[HSE06] InTaO3F2 in Pmma: E_form = -2.57 eV atom⁻¹
[r2SCAN+rVV10 with HSE06 band edges] hexagonal Ti5Si3(10-10)/monoclinic Lu2WO6(001) (remark: this method failed a lab check: a barrier's change between two metals on one substrate): electron barrier height = 0.753 eV, hole barrier height = 3.99 eV
[r²SCAN] Ca2Ni21B6 (calcium nickel boride) in Fm-3m: E_form = -0.22 eV atom⁻¹
[r2SCAN+rVV10] cubic BAs: crystallographic density Dx = 5.23 g/cm^3, formation energy with respect to competing phases = 7 meV/atom, E_coh = 4.80 eV atom⁻¹ [observed: density = 5.22 g/cm³]
[r2SCAN+D4] In5P2Sb3 in I-4m2 (remark: doubtful: it includes the strain energy of another functional's geometry): E_form = -0.23 eV atom⁻¹
[r²SCAN] Sc-Rh-Al compound Sc6RhAl5 in Cmmm: unscreened plasma frequency = 2.19 eV, root mean square (RMS) electron velocity on the Fermi surface = 3.11 ×10⁵ m/s, resistivity–mean free path product (ρλ) = 33.6 ×10⁻¹⁶ Ω m², lowest Drude plasma frequency = 1.97 eV, maximum plasma frequency = 2.30 eV, best-axis ρλ = 29.7 ×10⁻¹⁶ Ω m²
[r2SCAN+U+rVV10] Na2Ni3O5 (sodium nickel oxide) in P-1: atomic volume = 9.5 Å^3/atom
[HSE06] Li2MgSnSe4 (lithium magnesium tin selenide) in Pc: calculated Eg^dir = 2.88 eV, calculated SOC-corrected band gap = 2.74 eV [observed: Li2MgSnSe4 (orthorhombic diamond-like, Pmn21): band gap = 2.62 eV (powder, 300 K, UV-vis-NIR diffuse reflectance); Li2MgSnSe4 (orthorhombic): band gap = 2.62 eV]
[r²SCAN] BaCuP (barium copper phosphide) in P-6m2, at 300 K: a-axis lattice thermal conductivity of a single 100 nm grain = 2.5 W/(m K), lattice contribution to the thermal conductivity along b within one grain of size 100 nm = 2.5 W/(m K), c-axis κph within one 100 nm crystallite = 3.6 W/(m K)
[r²SCAN] Heusler Cu2TiAl: bulk elastic modulus = 150 GPa
[r²SCAN] LiLuCu2As2 (lithium lutetium copper arsenide) in P-3m1: imaginary dielectric function ε2 (interband only) at 3 eV = 15, imaginary dielectric function ε2 (interband only) at 5 eV = 9.7
[r²SCAN] ZnO(000-1)–TaV2 interface: specific interfacial energy = -1.87 J m-2
[r2SCAN+rVV10, from the optical spectrum] SrLa3Te4 (strontium lanthanum telluride) in Pm-3m: Drude plasma frequency = 4.31 eV
[r²SCAN] Mg-Ru-In compound Mg12RuIn6 in R-3: E_form = -0.09 eV atom⁻¹
[HSE06] GdNbO4 (gadolinium niobium oxide) in I41/a, (112) surface plane, outermost layer O, subsurface 2 O, from the bulk band edges: surface ionization potential (IP) = 8.38 eV
[HSE06, as a correction to r2SCAN] PuNbO4 in C2/c, (010) surface: surface HSE06 electron affinity = 3.30 eV, surface HSE06 ionization potential = 5.94 eV
[r2SCAN+rVV10] Ca-Dy-Bi compound Ca3DyBi3 in Cc: atomic volume = 30.8 Å^3/atom
[r2SCAN+rVV10] Ba3LaTe4 (barium lanthanum telluride) in Cmmm: shear modulus of elasticity = 21.3 GPa, Young's modulus of elasticity = 53.9 GPa, Poisson ratio = 0.27, crystallographic density Dx = 5.49 g/cm^3, bulk modulus (K) = 38.5 GPa, universal anisotropy factor AU = 2.2
[r²SCAN] Sm-Rh-Sn compound SmRhSn in P-62m, isolated Sc solute atom (remark: it replaces Sm; with a chemical potential of -1.79 eV for the replaced atom): solution energy relative to the elemental solute = -1.46 eV
[r2SCAN + SOC] In2TeS2 in I41md, holes: largest ratio of power factor to scattering time at 300 K = 8.8 ×10¹⁰ W/(m K² s), largest ratio of power factor to scattering time at 600 K = 11 ×10¹⁰ W/(m K² s), largest ratio of power factor to scattering time at 900 K = 12 ×10¹⁰ W/(m K² s)
[r²SCAN] Ba-Pd-Cu compound Ba3Pd2Cu2 in C2/m, (010) surface plane, 8.7 Å film: density of states within about 0.2 eV of the Fermi energy = 0.542 states/eV per atom
[LDA] Au3SbSe4 in I-42m: density of states within about 0.4 eV of the Fermi energy = 0.461 states/eV per atom
[r²SCAN] CrFe3Te4 (chromium iron telluride) in P-43m, -2% biaxial strain in the (001) plane: net spin moment = 1.42 μ_B/atom
[r²SCAN] Pd-Pt-Bi compound Pd4PtBi in C2/m: unscreened plasma frequency = 3.76 eV, root mean square (RMS) electron velocity on the Fermi surface = 4.14 ×10⁵ m/s, resistivity–mean free path product (ρλ) = 15.5 ×10⁻¹⁶ Ω m², lowest Drude plasma frequency = 3.32 eV, maximum plasma frequency = 4.00 eV, best-axis ρλ = 13.5 ×10⁻¹⁶ Ω m²
[r²SCAN] Zr3N2 in Immm: unscreened Drude plasma energy = 4.31 eV, smallest principal value of unscreened ħω_p = 3.39 eV, energy of the lowest-lying plasmon = 14.78 eV, negative of the ratio of the real to the imaginary part of the permittivity at 633 nm = 0.05, absorptance averaged over the solar spectrum in the opaque limit = 43 %, VLT (10 nm film) = 23 %
[r²SCAN] LiTlCaF6 (lithium thallium calcium fluoride) in P42nm: calculated Eg^dir = 4.41 eV, calculated SOC-corrected band gap = 4.27 eV
[r2SCAN+rVV10] NbOBr2 in C2: root-mean-square displacement of Nb along one axis at 298 K = 0.086 Å, root-mean-square displacement of O along one axis at 298 K = 0.111 Å, root-mean-square displacement of Br along one axis at 298 K = 0.111 Å
[PET-OMAD-S (machine-learned potential)] CdHg2Zn2Te5 (cadmium mercury zinc telluride) in Imm2: softest optical mode frequency at q = 0 (negative if unstable) = 16.44 cm⁻¹, isotropic average of the lattice thermal conductivity tensor at 300 K = 1.042 W/(m K), isotropic average of the lattice thermal conductivity tensor at 300 K in the absence of isotopic disorder = 1.054 W/(m K)
[r²SCAN] L12 YbTl3 (remark: metallic, and in good metals electrons carry most of the heat): bulk-to-shear modulus ratio = 2.55, longitudinal speed of sound = 2.26 km s⁻¹, shear sound velocity = 1.15 km s⁻¹, average speed of sound = 1.29 km s⁻¹, Debye temperature θD = 127 K, minimum phonon thermal conductivity = 0.28 W/(m K)
[LDA] V-Sn compound VSn4 in I-42m (remark: doubtful): largest atomic spin magnetic moment = 0.769 μB
[HSE06] CdPuCl6 (cadmium plutonium chloride) in C2/m: calculated Eg^dir = 2.61 eV
[PBEsol] Mg2CdZn2Te5 (magnesium cadmium zinc telluride) in Imm2: atomic volume = 31.3 Å^3/atom